At the r²SCAN level, Ca2Cu3O5 in Cmmm shows a density ρ at T = 300 K of 4.88 g cm⁻³, a B_static of 112 GPa, a bulk modulus K at T = 0 K of 108 GPa, a bulk modulus K at T = 300 K of 105 GPa, a constant-pressure heat capacity at 300 K of 211 J/(mol K) and a specific heat c at T = 300 K of 0.601 kJ/(kg K).
Measurements on Bi2Se3 (R-3m) find a density of 7.66 g/cm³, a bulk modulus of 32.9 GPa (powder, equation-of-state fit) and a heat capacity of 124.3 J/(mol K) (298 K). According to r²SCAN+rVV10, paraguanajuatite (bismuth selenide) (Bi2Se3) has a density ρ at T = 300 K of 7.38 g cm⁻³, a B_static of 31 GPa, a bulk modulus K at T = 0 K of 30 GPa, a bulk modulus K at T = 300 K of 26 GPa, a constant-pressure heat capacity at 300 K of 123.5 J/(mol K) and a specific heat c at T = 300 K of 0.188 kJ/(kg K).
In experiments on Cu6Sn5 (C2/c), the bulk modulus is 84.4 GPa (ultrasonic pulse-echo) and the heat capacity is 278.9 J/(mol K) (polycrystal, 295 K, differential scanning calorimetry). In experiments on Cu6Sn5 (η, P63/mmc), the density is 8.27 g/cm³. At the r²SCAN level, Cu6Sn5 in C2/c shows a density ρ at T = 300 K of 8.19 g cm⁻³, a B_static of 93 GPa, a bulk modulus K at T = 0 K of 91 GPa, a bulk modulus K at T = 300 K of 86 GPa, a constant-pressure heat capacity at 300 K of 277 J/(mol K) and a specific heat c at T = 300 K of 0.285 kJ/(kg K).
According to r²SCAN+rVV10, Bi3SbTe6 in R-3m has a density ρ at T = 300 K of 7.19 g cm⁻³, a B_static of 28 GPa, a bulk modulus K at T = 0 K of 27 GPa, a bulk modulus K at T = 300 K of 24 GPa, a constant-pressure heat capacity at 300 K of 249 J/(mol K) and a specific heat c at T = 300 K of 0.164 kJ/(kg K).
When CaF2 (Pnma) is measured, the bulk modulus is 74 GPa (powder, diamond-anvil X-ray diffraction). When CaF2 (Fm-3m) is measured, the heat capacity is 67.03 J/(mol K). When CaF2 (fluorite, Fm-3m) is measured, the density is 3.2 g/cm³ (colorless). According to r²SCAN, cotunnite-type calcium fluoride (CaF2) has a density ρ at T = 300 K of 3.45 g cm⁻³, a B_static of 85 GPa, a bulk modulus K at T = 0 K of 80 GPa, a bulk modulus K at T = 300 K of 75 GPa, a constant-pressure heat capacity at 300 K of 67.5 J/(mol K) and a specific heat c at T = 300 K of 0.864 kJ/(kg K).
Experiment gives PdSi (Pnma) a density of 7.693 g/cm³ (MnP type, X-ray density). At the r²SCAN level, orthorhombic palladium monosilicide (PdSi) shows a density ρ at T = 300 K of 7.48 g cm⁻³, a B_static of 162 GPa, a bulk modulus K at T = 0 K of 158 GPa, a bulk modulus K at T = 300 K of 153 GPa, a constant-pressure heat capacity at 300 K of 46.6 J/(mol K) and a specific heat c at T = 300 K of 0.346 kJ/(kg K).
Experiment gives CoSO4 (Pnma) a density of 3.71 g/cm³ (H0_9 type). Experiment gives CoSO4 (Cmcm) a heat capacity of 103 J/(mol K) (298.15 K, low-temperature calorimetry by Weller). According to r²SCAN+U, cobalt sulfate (CoSO4) in Pnma has a density ρ at T = 300 K of 3.69 g cm⁻³, a B_static of 81 GPa, a bulk modulus K at T = 0 K of 78 GPa, a bulk modulus K at T = 300 K of 76 GPa, a constant-pressure heat capacity at 300 K of 99.0 J/(mol K) and a specific heat c at T = 300 K of 0.638 kJ/(kg K).
When BaWO4 (I41/a) is measured, the density is 6.35 g/cm³ (tetragonal), the bulk modulus is 57 GPa and the heat capacity is 133.8 J/(mol K) (298 K). At the r²SCAN level, scheelite-type BaWO4 in I41/a shows a density ρ at T = 300 K of 6.25 g cm⁻³, a B_static of 63 GPa, a bulk modulus K at T = 0 K of 62 GPa, a bulk modulus K at T = 300 K of 60 GPa, a constant-pressure heat capacity at 300 K of 117.6 J/(mol K) and a specific heat c at T = 300 K of 0.305 kJ/(kg K).
According to r²SCAN, anti-Ruddlesden-Popper Ca4P2O has a density ρ at T = 300 K of 2.57 g cm⁻³, a B_static of 67 GPa, a bulk modulus K at T = 0 K of 65 GPa, a bulk modulus K at T = 300 K of 63 GPa, a constant-pressure heat capacity at 300 K of 161.7 J/(mol K) and a specific heat c at T = 300 K of 0.678 kJ/(kg K).
At the r²SCAN level, ε-silver vanadium oxide (Ag2V4O11) shows a density ρ at T = 300 K of 4.77 g cm⁻³, a B_static of 75 GPa, a bulk modulus K at T = 0 K of 74 GPa, a bulk modulus K at T = 300 K of 73 GPa, a constant-pressure heat capacity at 300 K of 328 J/(mol K) and a specific heat c at T = 300 K of 0.552 kJ/(kg K).
Experimentally, Ag (Fm-3m) has a density of 10.5 g/cm³ (bulk), a bulk modulus of 101 GPa and a heat capacity of 25.2 J/(mol K) (fcc, 293 K). According to r²SCAN, silver (Ag) has a density ρ at T = 300 K of 10.16 g cm⁻³, a B_static of 103 GPa, a bulk modulus K at T = 0 K of 100 GPa, a bulk modulus K at T = 300 K of 93 GPa, a constant-pressure heat capacity at 300 K of 25.8 J/(mol K) and a specific heat c at T = 300 K of 0.239 kJ/(kg K).
According to r²SCAN, Ag2AlBS4 in I-4 has a density ρ at T = 300 K of 4.21 g cm⁻³, a B_static of 83 GPa, a bulk modulus K at T = 0 K of 81 GPa, a bulk modulus K at T = 300 K of 79 GPa, a constant-pressure heat capacity at 300 K of 169.6 J/(mol K) and a specific heat c at T = 300 K of 0.444 kJ/(kg K).